{"formula": "BeCN2", "sg": "I-4m2, #119", "xc": "r2SCAN, of the electrons alone, at long wavelengths", "refr. index": 1.869, "double refraction": 0.649}
{"formula": "SbAsF6", "sg": "Pm, #6", "xc": "HSE06", "calculated energy band gap [eV]": 6.17}
{"formula": "RuBiSr2O6", "sg": "C2/m, #12", "xc": "r2SCAN", "maximum local moment m_max [Bohr magnetons]": 1.60, "Js [T]": 0.00, "min(E_non-FM) − EFM [meV per magnetic atom]": -35}
{"formula": "silver metaphosphate", "sg": "P41, #76", "xc": "PBE", "formation energy [eV/atom]": -1.51}
{"formula": "2H-copper indium oxide", "sg": "P63/mmc, #194", "xc": "PET-MAD-S 1.6+D3(BJ) (machine-learned potential)", "V/N [Å^3/atom]": 13.5, "expt.": "CuInO2 (R-3m): volume 13.60 Å³/atom (diffraction)"}
{"formula": "GaCoRh2", "sg": "Fm-3m, #225", "xc": "r2SCAN", "Js [T]": 0.66, "absolute spin polarisation at the Fermi level [%]": 87, "min(E_non-FM) − EFM [meV per magnetic atom]": 98}
{"formula": "YCuTe2", "sg": "P3m1", "xc": "r2SCAN+rVV10", "calculated direct band gap [eV]": 1.61}
{"formula": "HgLi2GeSe4", "sg": "I-42m, #121", "xc": "HSE06", "net magnetization [μ_B/atom]": 0.00}
{"formula": "VTaTiC3", "sg": "I4mm, #107", "xc": "PBEsol", "V/N [Å^3/atom]": 9.9}
{"formula": "tungsten", "xc": "LDA", "electronic DOS in a window of about ±0.4 eV centered on the Fermi energy [states/eV per atom]": 0.502}
{"formula": "CrBeHgF4", "sg": "P4/n, #85", "case": "transition: Néel", "xc": "r2SCAN+U fit to orders", "Weiss temperature θ from a fit to spin-configuration energies [K]": -400}
{"formula": "HfSSe", "sg": "P2/m, #10", "case": "nanosheet, 1-layer", "xc": "PET-OMat-S+D3(BJ) (machine-learned potential)", "cleaving energy [J m-2]": 0.40}